Computed values

With DFT-r2SCAN, we obtain for IrSn2/InGaP2(001) an interfacial energy per unit area (γ_int) of 0.75 J/m².
Calculations on Gd2MgTl (Fm-3m) with DFT-r2SCAN yield an abs. cross section per particle volume (small sphere in water, 400–700 nm) of 16 μm²/μm³ and an abs. cross section per particle volume (small sphere in water, 700–1350 nm) of 4.6 μm²/μm³.
Calculations on orthorhombic ThLa3N4 (Cmmm, orthorhombic) with DFT-r2SCAN yield an average Bader volume per La atom of 20.2 Å³, an average Bader volume per Th atom of 19.9 Å³ and an average Bader volume per N atom of 16.3 Å³.
Calculations on trigonal Hf2ScBa3O9 (P-3m1, trigonal) with DFT-r2SCAN yield a magnetic ordering temperature in the mean-field approximation of 108 K, a Curie–Weiss temperature of 108 K and a magnon band width of 744 meV.
With r²SCAN+rVV10, we obtain for the (101) surface of AgCuIn2Te4 (I-4) (ending in Ag over Te, from the bulk band edges) a surface ionization potential of 4.97 eV.
Calculations on tetragonal IrLa3S2 (I4/mmm, tetragonal) with DFT-HSE06 yield a calculated band gap E_g of 0.00 eV.
With r²SCAN+rVV10 with dielectric-dependent hybrid r²SCAN band edges, we obtain for a tetragonal CuGaTe2(110)/chalcopyrite CuAlTe2(110) stack (remark: this method missed its lab check) a conduction band offset ΔE_c (positive if lower in CuAlTe2) of -0.75 eV.
With r²SCAN with HSE06 band edges, we obtain for manganese incorporated on the aluminum sublattice in defect chalcopyrite Al2HgSe4 (direct coordinates 0 0.5 0.25, Wyckoff symbol 2c) (remark: further charges may be stable) a FWHM at 300 K of the luminescence from electron capture by a centre of charge 0 of 0.30 eV.
As measured, CoBaS2 (P4/nmm) has an ordered moment of 3 μB (for Co, roughly, by neutron diffraction, on a powder). Calculations on tetragonal CoBaS2 (P4/nmm, tetragonal) with DFT-r2SCAN yield a max. atomic moment of 2.20 μ_B, a saturation magnetization of 0.00 T, an abs(P(E_F)) of 0.00 % and an E(lowest non-FM order) − E(FM) of -120.9 meV per magnetic atom.
Calculations on trigonal Hf3Te2Se4 (P31m, trigonal) with r²SCAN+rVV10 yield a theoretical density of 7.46 g/cm^3, an energy above the convex hull of competing phases of 9 meV per atom and an atomization energy per atom of 5.33 eV/atom.
Calculations on monoclinic VKO2Cl (P21/m, monoclinic) with r²SCAN+U yield a volume of 21.1 Å3/atom.
Calculations on β-TaLi3O4 (at T = 300 K) with DFT-r2SCAN yield a third- to second-order force ratio F_3/F_2 in percent at classical thermal displacements of 16, a Γ_4ph as a percentage of Γ_total for heat-carrying phonons of 7 and a percentage of lattice thermal conductivity from wave-like tunnelling of 23.
With DFT-r2SCAN, we obtain for orthorhombic ZnMg2Ca2 (Cmc21, orthorhombic) a main component V_zz of the EFG tensor at Zn of 3.08 ×10²¹ V/m², an EFG asymmetry parameter η at the Zn site of 0.92, a magnitude of the Zn quadrupole coupling constant of 9.09 MHz and a Zn NQR frequency ν_NQR (highest line) of 2.44 MHz.
With DFT-r2SCAN, we obtain for hexagonal Ni3Ce7 (P63mc, hexagonal) a distance between the nearest cerium and nickel atoms of 2.76 angstrom.
With r²SCAN with spin–orbit coupling, we obtain for monoclinic NbSeBr3 (P2/c, monoclinic) (remark: The undoped crystal's own electrons and holes change the coefficient by 10 μV/K or more up to 10¹⁹ per cm³ at 900 K, and the second set's often at heavier doping and lower temperature too. Those values hang on the gap, and on giving electrons and holes the same relaxation time. r2SCAN usually makes a gap too narrow. HSE06 gives these bands a gap of 1.68 eV) an undoped Seebeck coefficient α at 600 K (scattering rate ∝ DOS) of -137 μV/K and an undoped Seebeck coefficient α at 900 K (scattering rate ∝ DOS) of -116 μV/K.
With r²SCAN+rVV10 shifted to the HSE06 gap, we obtain for monoclinic C8H8Br2 (P21/c, monoclinic) a threshold energy for direct absorption of 1 per micrometer of 4.07 eV, a calculated optical absorption onset relative to E_g of 0.14 eV, a threshold energy for direct absorption of 10 per micrometer of 4.13 eV, an absorption coefficient at 589 nm from direct transitions of 0.00 per μm and an ideal solar cell efficiency for a 0.5 μm thick absorber with direct absorption only of 0.0 %.
Calculations on P21/c MoO2(10-1) on Fm-3m Li2O(111), fit 2 with r²SCAN+rVV10 yield a minimum atom–atom distance between film and substrate of 2.03 angstrom and an interface dipole Δ of 0.739 eV.
Calculations on MgB4 (Pnma) (+2.4% biaxial strain in the (001) plane) with DFT-PBEsol yield a calculated band gap E_g of 0.22 eV.
With DFT-r2SCAN, we obtain for the (10-10) surface of Sc6FeSe2 (P-62m) (12.7 Å film) an average distance from each atom to its closest neighbor of 2.698 angstrom, a film thickness (nucleus to nucleus) of 11.10 angstrom and a shortest interatomic distance of 2.486 angstrom.
Calculations on orthorhombic Ti2HfB4 (Immm, orthorhombic) with DFT-r2SCAN yield a bulk modulus B_0 of 231 GPa.
With r²SCAN+rVV10, we obtain for monoclinic Y2TmTl3S6 (C2/m, monoclinic) an effective mass of electrons along the ab-plane normal of 0.67 m0, an electron effective mass along [010] of 1.1 m0 and an electron mass parallel to the a-axis of 1.1 m0.
In the lab, InP (P63mc) shows a band gap of 1.42 eV (nanostructure, 300 K, photoluminescence). Calculations on wurtzite InP (P63mc) (+1.5% uniaxial strain along [1-100], other dimensions held) with DFT-HSE06 yield a calculated band gap E_g of 1.36 eV.
With DFT-HSE06, we obtain for Sc substituting for Ti in TiS (P-6m2) (1 in 18) a DOS within ~0.4 eV of E_F of 0.196 states/eV per atom.
Calculations on hexagonal MoW3Te2Se6 (P-6m2, hexagonal) (at T = 300 K) with r²SCAN+rVV10 yield a lattice thermal conductivity of 30 W/(m·K), a κ_L (isotopically pure) of 32 W/(m·K), a lattice thermal conductivity of a polycrystal with 100 nm grains of 13 W/(m·K), a lattice thermal diffusivity α_L of 17 mm²/s, a ρc_v of 1.77 MJ/(m³ K) and an anharmonic phonon linewidth as a percentage of phonon frequency (weighted by heat capacity) of 0.28.